DFT results

crystal	space group	case	method	remark	result	measured
MgCdAl4O8	F-43m	-	DFT (PBEsol)	-	average electronic part of the relative permittivity 3.401; orientationally averaged refractive index in the long-wavelength limit 1.844; signed birefringence (nε − nω) 0.000	-
SnCd2Zn3Te6	P3m1	-	DFT (PBEsol)	doubtful	average electronic part of the relative permittivity 10.10; orientationally averaged refractive index in the long-wavelength limit 3.178	-
wurtzite-kesterite Cu2ZnSiS4	-	-	r2SCAN+D3(BJ)	-	average electronic part of the relative permittivity 6.738; orientationally averaged refractive index in the long-wavelength limit 2.596	-
ordered Ga0.25Al0.75Sb0.25As0.75	Pmm2	-	r2SCAN+D4	doubtful	average electronic part of the relative permittivity 9.512; orientationally averaged refractive index in the long-wavelength limit 3.084	-
CdScAsS	R3m	-	DFT (r2SCAN)	-	average electronic part of the relative permittivity 6.735; orientationally averaged refractive index in the long-wavelength limit 2.595	-
Ti4Pt4Pb3Si	Pmm2	-	DFT (PBEsol)	doubtful	average electronic part of the relative permittivity 22.33; lattice thermal conductivity at 300 K, averaged over x, y and z 7.899 W/m-K; mean κ_lat of the monoisotopic crystal at T = 300 K 7.937 W/m-K; orientationally averaged refractive index in the long-wavelength limit 4.726	-
Bi3SbO2Se4	Cm	-	DFT (r2SCAN)	-	average electronic part of the relative permittivity 11.91; orientationally averaged refractive index in the long-wavelength limit 3.452	-
BaSr2La4O9	R3	-	DFT (PBEsol)	-	average electronic part of the relative permittivity 4.233; orientationally averaged refractive index in the long-wavelength limit 2.058; signed birefringence (nε − nω) -0.014	-
AgAlSe2	P3m1	at the lattice parameters of AgAlS2	EV93	-	average electronic part of the relative permittivity 8.905; orientationally averaged refractive index in the long-wavelength limit 2.984; signed birefringence (nε − nω) 0.100	unstrained AgAlSe2 (chalcopyrite, I-42d): refractive index = 2.47
CsKPb2O3	C2	-	DFT (r2SCAN)	-	average electronic part of the relative permittivity 4.360; orientationally averaged refractive index in the long-wavelength limit 2.088	-
LuSbO4	I41/a	-	DFT (r2SCAN)	-	average electronic part of the relative permittivity 4.236; orientationally averaged refractive index in the long-wavelength limit 2.058; signed birefringence (nε − nω) -0.046	-
Ga2AlBP4	Amm2	under uniaxial strain of -1.5% in the [010] direction	DFT (PBEsol)	doubtful	average electronic part of the relative permittivity 10.51; orientationally averaged refractive index in the long-wavelength limit 3.241	-
ordered AlP0.375As0.5Sb0.125	Pm	-	r2SCAN+D3(BJ)-ATM	doubtful	average electronic part of the relative permittivity 8.182; orientationally averaged refractive index in the long-wavelength limit 2.860	-
ordered Sc0.375In0.375Al0.25N	P2/m	-	DFT (r2SCAN)	-	average electronic part of the relative permittivity 7.548; orientationally averaged refractive index in the long-wavelength limit 2.747	-
SrCaHf3O8	Cm	-	r2SCAN+D3(BJ)-ATM	-	average electronic part of the relative permittivity 3.571; orientationally averaged refractive index in the long-wavelength limit 1.890	-
RbO2Cl	C2/c	-	GAM	-	average electronic part of the relative permittivity 2.244; orientationally averaged refractive index in the long-wavelength limit 1.498	-
Cs2NaAsBr2Cl4	I4/mmm	-	DFT (LDA)	-	average electronic part of the relative permittivity 3.575; orientationally averaged refractive index in the long-wavelength limit 1.891; signed birefringence (nε − nω) 0.080	-
ZnTe	P42/mnm	-	DFT (r2SCAN)	-	average electronic part of the relative permittivity 7.321; orientationally averaged refractive index in the long-wavelength limit 2.706	ZnTe (F-43m): electronic permittivity = 7.28 (300 K), refractive index = 2.719 (at 2000 nm, 293 K, recommended fit to published measurements)
Mg2GaBiO6	R3	-4.5% isotropic strain within the (10-10) plane	r2SCAN+D4	-	average electronic part of the relative permittivity 4.469; orientationally averaged refractive index in the long-wavelength limit 2.114	-
ScGaAlN3	I4mm	-	DFT (PBEsol)	doubtful	average electronic part of the relative permittivity 9.900; orientationally averaged refractive index in the long-wavelength limit 3.146	-
AgMg2GaS4	I-42m	-	DFT (PBEsol)	-	average electronic part of the relative permittivity 5.448; orientationally averaged refractive index in the long-wavelength limit 2.334; signed birefringence (nε − nω) -0.078	-
ordered CuAl0.5In0.5O2	R-3m	-	DFT (PBEsol)	doubtful	average electronic part of the relative permittivity 5.627; orientationally averaged refractive index in the long-wavelength limit 2.372	-
Fr2LuInI6	Fm-3m	-	r2SCAN+D4	-	average electronic part of the relative permittivity 3.992; orientationally averaged refractive index in the long-wavelength limit 1.998; signed birefringence (nε − nω) 0.000	-
Ba2LaTaO6	R-3	-	DFT (PBEsol)	-	average electronic part of the relative permittivity 4.734; orientationally averaged refractive index in the long-wavelength limit 2.176; signed birefringence (nε − nω) -0.032	-